Laboratory data

Researchers measured Eu3S4 (I-43d, 28 atoms per cell, single crystal, 300 K) and found that its volume of the conventional unit cell is 621.1 Å³, or 22.18 Å³ per atom.
Researchers measured Pr3SnN (Pm-3m, Z = 1, X-ray powder diffraction) and found that its volume of the conventional unit cell is 123.1 Å³, or 24.63 Å³ per atom.
Researchers measured RbLaTa2O7 (tetragonal layered perovskite, P4/mmm, Z = 1, powder, X-ray diffraction) and found that its volume of the conventional unit cell is 167.5 Å³, or 15.23 Å³ per atom.
Researchers measured TmCuW2O8 (P2/c, 24 atoms per cell, diffraction) and found that its volume of the conventional unit cell is 290.6 Å³, or 12.11 Å³ per atom.
Researchers measured Er2BaNiO5 (orthorhombic Haldane spin-chain, Immm, Z = 2, 30 K, powder XRD Rietveld) and found that its volume of the conventional unit cell is 241.8 Å³, or 13.43 Å³ per atom.
When Pu2C3 (Pu2C3 type, I-43d, Z = 8) is measured, the volume of the conventional unit cell is 535.6 Å³, or 13.39 Å³ per atom.
When La(OH)3 (hexagonal, P63/m, 14 atoms per cell) is measured, the volume of the conventional unit cell is 142.3 Å³, or 10.17 Å³ per atom.
Researchers measured Mo3Al2C (beta-Mn (A13) type, cubic, P4132, Z = 4, X-ray diffraction) and found that its volume of the conventional unit cell is 323.8 Å³, or 13.49 Å³ per atom.
When PdGe (Pnma, 8 atoms per cell) is measured, the volume of the conventional unit cell is 126 Å³, or 15.75 Å³ per atom.
Researchers measured Bi13O20 (I23, 66 atoms per cell, diffraction) and found that its volume of the conventional unit cell is 1077 Å³, or 16.32 Å³ per atom.
When YAlPd2 (P63/mmc, Z = 2, single crystal, single-crystal X-ray diffraction) is measured, the volume of the conventional unit cell is 148.5 Å³, or 18.56 Å³ per atom.
Researchers measured HoH6S2NO9 (P21/c, Z = 4, 296 K, diffraction) and found that its volume of the conventional unit cell is 765.2 Å³, or 10.07 Å³ per atom.
Researchers measured CeB6 (Pm-3m, Z = 1, 100 K, diffraction) and found that its volume of the conventional unit cell is 70.79 Å³, or 10.11 Å³ per atom.
When CaMg(CO3)2 (R-3, hexagonal axes, 30 atoms per cell, polycrystal, powder X-ray diffraction) is measured, the volume of the conventional unit cell is 321.8 Å³, or 10.73 Å³ per atom.
Researchers measured LaFeO3 (orthorhombic perovskite, Pnma, Z = 4, 300 K, Pnma setting, powder XRD) and found that its volume of the conventional unit cell is 242.8 Å³, or 12.14 Å³ per atom.
When CuH3C2NCl (Pnma, Z = 4, diffraction) is measured, the volume of the conventional unit cell is 419.6 Å³, or 13.11 Å³ per atom.